Simulation summary

Crystal; Symmetry; System; Method; Remark; Result; expt.
ordered In₀.₆₂₅Al₀.₃₇₅P₀.₈₇₅Sb₀.₁₂₅; Pm, no. 6; As atom occupying a P lattice site (site 7 of 7), substitution level 1/14; TPSS; -; "computed largest E_g near the Fermi energy 0.846 eV; computed occupied-unoccupied gap 0.846 eV"; -
Na2MnSnSe4; P-4; -; DFT (PBEsol); -; "computed largest E_g near the Fermi energy 0.776 eV; computed occupied-unoccupied gap 0.776 eV"; -
Ge6SSe4Te; P1; -; r2SCAN meta-GGA; -; "computed largest E_g near the Fermi energy 0.332 eV; computed occupied-unoccupied gap 0.332 eV"; -
Ba2WO5; Pnma; Te substituting for W, 1 in 4; DFT (PBEsol); -; "computed largest E_g near the Fermi energy 2.839 eV; computed occupied-unoccupied gap 2.839 eV"; undoped Ba2WO5 (Pnma): band gap = 3.9 eV (powder, UV-vis diffuse reflectance)
In₇P₆As; Imm2, no. 44; S atom occupying a P lattice site (site 3 of 3), substitution level 1/12; r2SCAN meta-GGA; -; "computed largest E_g near the Fermi energy 0.540 eV; computed occupied-unoccupied gap 0.000 eV"; -
wurtzite ZnS; P63mc; Ir substituting for Zn, 1 in 18; HISS; -; "computed largest E_g near the Fermi energy 2.598 eV; computed occupied-unoccupied gap 2.598 eV; total spin magnetic moment of the cell 3 Bohr magnetons; maximum spin magnetic moment on a single atom 1.796 Bohr magnetons"; undoped ZnS (2H, P63mc): band gap = 3.91 eV (2 K, gap at Gamma)
HfPtS₂Se₂; P3m1, no. 156; neutral S on the Se site (next to 3 Pt), 24-atom supercell; DSH+SOC; -; "computed largest E_g near the Fermi energy 1.004 eV; computed occupied-unoccupied gap 1.004 eV"; -
ZrSnSe₄; I4̄, no. 82; Sb atom occupying a Sn lattice site, substitution level 1/5; r2SCAN meta-GGA; -; "computed largest E_g near the Fermi energy 0.765 eV; computed occupied-unoccupied gap 0.087 eV"; -
ordered PtS₁.₅Se₀.₅; P3m1, no. 156; -; DD-r²SCANH; -; "computed largest E_g near the Fermi energy 0.655 eV; computed occupied-unoccupied gap 0.655 eV"; -
Cd₃Hg₄Te₇; Cm, no. 8; Ga atom occupying a Hg lattice site (site 1 of 4), substitution level 1/8; HSE06 hybrid DFT; -; "computed largest E_g near the Fermi energy 0.372 eV; computed occupied-unoccupied gap 0.000 eV"; -
BeCd₂O₃; Cmc2₁, no. 36; -; HSE06 hybrid DFT; -; "computed largest E_g near the Fermi energy 2.199 eV; computed occupied-unoccupied gap 2.199 eV"; -
CdClI; -; F atom occupying a Cl lattice site in a sheet, substitution level 1/12; HISS; -; "computed largest E_g near the Fermi energy 4.324 eV; computed occupied-unoccupied gap 4.324 eV"; -
Ba₂SH₂; P3̄m1, no. 164; Sb atom occupying a S lattice site, substitution level 1/6; HSE06 hybrid DFT; doubtful: two programs disagree under PBEsol; computed largest E_g near the Fermi energy 0.877 eV; -
1:2 ordered perovskite Ba₃CaTa₂O₉; -; S atom occupying an O lattice site (next to 1 Ta), dopant: S, 3.7%; TASK; -; "computed largest E_g near the Fermi energy 4.111 eV; computed occupied-unoccupied gap 4.111 eV"; -
Sr₂Bi₂O₇; Imma, no. 74; As atom occupying a Bi lattice site (site 1 of 2), substitution level 1/8; RS-DDH; -; "computed largest E_g near the Fermi energy 2.084 eV; computed occupied-unoccupied gap 2.084 eV"; -
LiOH; P4/nmm, no. 129; -; B1WC; -; "computed largest E_g near the Fermi energy 5.910 eV; computed occupied-unoccupied gap 5.910 eV"; -